DFT results

When CuSn alloyed with Ga at 2 of 10 Sn positions is calculated with DFT-r2SCAN, the reaction volume change ΔV/V0 (elements → compound) is -4.33 %, the energy of formation ΔEf is -0.0377 eV/atom and the energy above the convex hull of competing phases is 0.029 eV/atom.

We ran DFT-r2SCAN on Sr2AgF6 in Cmce and found that its CV at 50 K is 47.7 J/(mol K), its CV at 100 K is 114.3 J/(mol K), its CV at 200 K is 180.0 J/(mol K), its CV at 298 K is 201.6 J/(mol K), its CV at 600 K is 218.7 J/(mol K) and its CV at 1000 K is 222.3 J/(mol K).

We ran DFT-r2SCAN on ScCuGe in P-62m and found that its CV at 50 K is 17.1 J/(mol K), its CV at 100 K is 44.7 J/(mol K), its CV at 200 K is 64.8 J/(mol K), its CV at 298 K is 69.9 J/(mol K), its CV at 600 K is 73.5 J/(mol K) and its CV at 1000 K is 74.4 J/(mol K).

When Ni3In in Pm-3m (+3% [001]/[110] shear strain) is calculated with PBEsol+DMFT, the Sommerfeld coefficient γ is 26.536 mJ/(mol K²). When Ni3In (P63/mmc) is measured, the Sommerfeld coefficient is 51.6 mJ/(mol K²) (with the phonons' share taken from Ni₃Sn, at a low temperature, from the heat capacity, on a sintered polycrystal).

We ran DFT-r2SCAN on SrIrIn3Ga in Pmma and found that its distance to the convex hull is 67 meV/atom, its cohesive energy of the solid is 3.63 eV atom⁻¹, its total DOS at the Fermi energy is 0.20 per eV per atom, its unenhanced Sommerfeld coefficient γ is 2.82 mJ/(mol K²), its ρ_calc is 8.29 g/cm³ and its E_form (SOC) is -0.472 eV atom⁻¹.

When RbK(NO3)2 in C2/c is calculated with DFT-r2SCAN, the phonon contribution to the entropy (T = 50 K) is 46 J/(mol K), the phonon contribution to the entropy (T = 100 K) is 117 J/(mol K), the phonon contribution to the entropy (T = 200 K) is 211 J/(mol K), the phonon contribution to the entropy (T = 298 K) is 274 J/(mol K), the phonon contribution to the entropy (T = 600 K) is 407 J/(mol K) and the phonon contribution to the entropy (T = 1000 K) is 520 J/(mol K).

When 1T-NbS2 in P-3m1 is calculated with PBEsol+DMFT, the Sommerfeld coefficient γ is 5.415 mJ/(mol K²). In experiments on NbS2 (phase not stated), the Sommerfeld coefficient is 10.71 mJ/(mol K²).

We ran DFT-r2SCAN on CoZnSb in Pnma and found that its distance to the convex hull is 110 meV/atom, its cohesive energy of the solid is 2.91 eV atom⁻¹, its total DOS at the Fermi energy is 0.60 per eV per atom, its unenhanced Sommerfeld coefficient γ is 4.26 mJ/(mol K²), its ρ_calc is 8.21 g/cm³ and its E_form (SOC) is 0.011 eV atom⁻¹.

We ran DFT-r2SCAN on Hf4Mn in I4/m and found that its distance to the convex hull is 82 meV/atom, its cohesive energy of the solid is 5.71 eV atom⁻¹, its total DOS at the Fermi energy is 0.81 per eV per atom, its unenhanced Sommerfeld coefficient γ is 9.50 mJ/(mol K²), its ρ_calc is 12.99 g/cm³ and its E_form (SOC) is 0.018 eV atom⁻¹.

When VW2C2N in Amm2 is calculated with PBEsol+DMFT, the Sommerfeld coefficient γ is 1.872 mJ/(mol K²).

We ran PBEsol+DMFT on r-TiAl2 (biaxially strained by -0.75% in the (001) plane) and found that its Sommerfeld coefficient γ is 2.469 mJ/(mol K²).

When beta-MgPd3 is calculated with DFT-r2SCAN, the phonon contribution to the entropy (T = 50 K) is 14.4 J/(mol K), the phonon contribution to the entropy (T = 100 K) is 48.0 J/(mol K), the phonon contribution to the entropy (T = 200 K) is 102.8 J/(mol K), the phonon contribution to the entropy (T = 298 K) is 139.6 J/(mol K), the phonon contribution to the entropy (T = 600 K) is 207.6 J/(mol K) and the phonon contribution to the entropy (T = 1000 K) is 258.0 J/(mol K).

We ran r²SCAN+rVV10 on Ca6SiBi2 in P-62m and found that its distance to the convex hull is 57 meV/atom, its cohesive energy of the solid is 3.33 eV atom⁻¹, its total DOS at the Fermi energy is 0.55 per eV per atom, its unenhanced Sommerfeld coefficient γ is 11.70 mJ/(mol K²), its ρ_calc is 4.12 g/cm³ and its E_form (SOC) is -0.738 eV atom⁻¹.

We ran PBEsol+DMFT on NiIr3Ga4 in Im-3m and found that its Sommerfeld coefficient γ is 10.248 mJ/(mol K²).

We ran DFT-r2SCAN on La3CuAu3 in Imm2 and found that its distance to the convex hull is 32 meV/atom, its cohesive energy of the solid is 4.45 eV atom⁻¹, its total DOS at the Fermi energy is 0.81 per eV per atom, its unenhanced Sommerfeld coefficient γ is 13.37 mJ/(mol K²), its ρ_calc is 9.84 g/cm³ and its E_form (SOC) is -0.766 eV atom⁻¹.

We ran r²SCAN, harmonic on B27 TiSi and found that its ω_upper/ω_lower of the lowest phonon gap (r2SCAN, 1 if none) is 1.05, its ZPVE (r²SCAN) is 55.3 meV/atom and its vibrational entropy S_vib at 298 K (r2SCAN) is 39.4 J/(mol K). Measurements on it find a standard entropy of 48.953 J/(mol K) (298 K).

We ran DFT-r2SCAN on Be3(PO4)2·2H2O in C2/c and found that its CV at 50 K is 25 J/(mol K), its CV at 100 K is 78 J/(mol K), its CV at 200 K is 173 J/(mol K), its CV at 298 K is 247 J/(mol K), its CV at 600 K is 361 J/(mol K) and its CV at 1000 K is 412 J/(mol K).

We ran r²SCAN+rVV10, quasi-harmonic to first order, at constant pressure, with the electrons' part, if any on Lu2MgS4 in Fd-3m and found that its heat capacity at constant pressure at 300 K (r2SCAN) is 160.3 J/(mol K).

We ran PBEsol+DMFT on CrGeN2 in P6_3/mmc and found that its Sommerfeld coefficient γ is 4.116 mJ/(mol K²).

We ran DFT-r2SCAN on Ba2Sc2O5 in Ima2 and found that its CV at 50 K is 37.8 J/(mol K), its CV at 100 K is 91.8 J/(mol K), its CV at 200 K is 158.4 J/(mol K), its CV at 298 K is 187.2 J/(mol K), its CV at 600 K is 213.3 J/(mol K) and its CV at 1000 K is 220.5 J/(mol K).

When TiTa5C6 in C2/m is calculated with DFT-r2SCAN, the distance to the convex hull is 0.0 meV/atom, the cohesive energy of the solid is 8.29 eV atom⁻¹, the total DOS at the Fermi energy is 0.31 per eV per atom, the unenhanced Sommerfeld coefficient γ is 8.8 mJ/(mol K²), the ρ_calc is 12.94 g/cm³ and the E_form (SOC) is -0.767 eV atom⁻¹.

We ran PBEsol+DMFT on BaIrRhCu in R3m and found that its Sommerfeld coefficient γ is 15.768 mJ/(mol K²).

When CsTe2O6 in R-3m is calculated with DFT-r2SCAN, the CV at 50 K is 41.4 J/(mol K), the CV at 100 K is 84.6 J/(mol K), the CV at 200 K is 144.9 J/(mol K), the CV at 298 K is 177.3 J/(mol K), the CV at 600 K is 209.7 J/(mol K) and the CV at 1000 K is 218.7 J/(mol K).

When Hg2ZnO3 in Cmc2_1 is calculated with DFT-r2SCAN, the distance to the convex hull is 115 meV/atom, the cohesive energy of the solid is 2.52 eV atom⁻¹, the total DOS at the Fermi energy is 0.02 per eV per atom, the unenhanced Sommerfeld coefficient γ is 0.30 mJ/(mol K²), the ρ_calc is 9.26 g/cm³ and the E_form (SOC) is -0.696 eV atom⁻¹.

When CaLa8Rh4 in C2/m is calculated with DFT-r2SCAN, the distance to the convex hull is 26 meV/atom, the cohesive energy of the solid is 4.80 eV atom⁻¹, the total DOS at the Fermi energy is 0.81 per eV per atom, the unenhanced Sommerfeld coefficient γ is 24.8 mJ/(mol K²) and the ρ_calc is 5.82 g/cm³.

We ran DFT-r2SCAN on Mg4Ag2Al in R-3m and found that its distance to the convex hull is 82 meV/atom, its cohesive energy of the solid is 2.38 eV atom⁻¹, its total DOS at the Fermi energy is 0.32 per eV per atom, its unenhanced Sommerfeld coefficient γ is 5.25 mJ/(mol K²) and its ρ_calc is 4.06 g/cm³.

We ran DFT-r2SCAN on ordered Sn0.2Ge0.1Si0.7 in Imm2 and found that its softest optical mode frequency at q = 0 (negative if unstable) is 58.04 cm-1, its mean coefficient of linear thermal expansion at T = 300 K is 3.246 ppm/K, its Grüneisen γ(300 K) is 0.507, its Cp (300 K) is 21.22 J/(mol K) and its S_298.15 is 25.32 J/(mol K).

When VAu8 in I4/mmm is calculated with DFT-r2SCAN, the distance to the convex hull is 40 meV/atom, the cohesive energy of the solid is 3.58 eV atom⁻¹, the total DOS at the Fermi energy is 0.50 per eV per atom, the unenhanced Sommerfeld coefficient γ is 10.71 mJ/(mol K²), the ρ_calc is 17.28 g/cm³ and the E_form (SOC) is -0.025 eV atom⁻¹.

When KUO3I in P2_1/m is calculated with DFT-r2SCAN, the phonon contribution to the entropy (T = 50 K) is 36.0 J/(mol K), the phonon contribution to the entropy (T = 100 K) is 82.2 J/(mol K), the phonon contribution to the entropy (T = 200 K) is 151.2 J/(mol K), the phonon contribution to the entropy (T = 298 K) is 199.2 J/(mol K), the phonon contribution to the entropy (T = 600 K) is 294.0 J/(mol K) and the phonon contribution to the entropy (T = 1000 K) is 368.4 J/(mol K).

When LiVO3 in P2_1/c is calculated with r²SCAN+U, harmonic, the first phononic bandgap edge ratio f_upper/f_lower from r2SCAN+U (1 when there is no gap) is 1.05, the zero-point vibrational energy (ZPVE) calculated with r2SCAN+U is 74.2 meV/atom and the r2SCAN+U vibrational entropy S_vib at 298 K is 97.5 J/(mol K).

We ran DFT-r2SCAN on ScNi4In in F-43m and found that its distance to the convex hull is 0.0 meV/atom, its cohesive energy of the solid is 4.57 eV atom⁻¹, its total DOS at the Fermi energy is 0.74 per eV per atom, its unenhanced Sommerfeld coefficient γ is 10.44 mJ/(mol K²) and its ρ_calc is 8.21 g/cm³.

We ran PBEsol+DMFT on NbNi7 in Fm-3m (in the NbRh7 lattice) and found that its Sommerfeld coefficient γ is 86.16 mJ/(mol K²).